Calculated properties

When Nb (Im-3m) is measured, the volume is 17.98 Å³/atom (diffraction).
Q: What does PBEsol give for body-centered cubic Nb?
A: The volume is 17.5 A^3/atom.

As measured, BP (F-43m) has a volume of 11.77 Å³/atom (diffraction).
Task: estimate the r2SCAN+rVV10 result for zinc-blende BP [F-43m].
Answer: volume 11.6 A^3/atom

Q: What does r2SCAN+U give for Ba4ZnTiOs2O12 [R-3m]?
A: The volume is 13.1 A^3/atom.

Task: estimate the PBE result for Tc2FeGe [Fm-3m].
Answer: volume 13.6 A^3/atom

Q: What does r2SCAN+U give for CsFePdF6 [F-43m]?
A: The volume is 16.1 A^3/atom.

Task: estimate the r2SCAN+rVV10 result for Rb2CuInCl6 [Cmc21] (no spin).
Answer: volume 25.6 A^3/atom

Task: estimate the PBEsol result for K₂MgCl₄ [#139].
Answer: volume 26.6 A^3/atom

Q: What does r²SCAN give for ScNi₄B₂ [#136]?
A: The volume is 10.2 A^3/atom.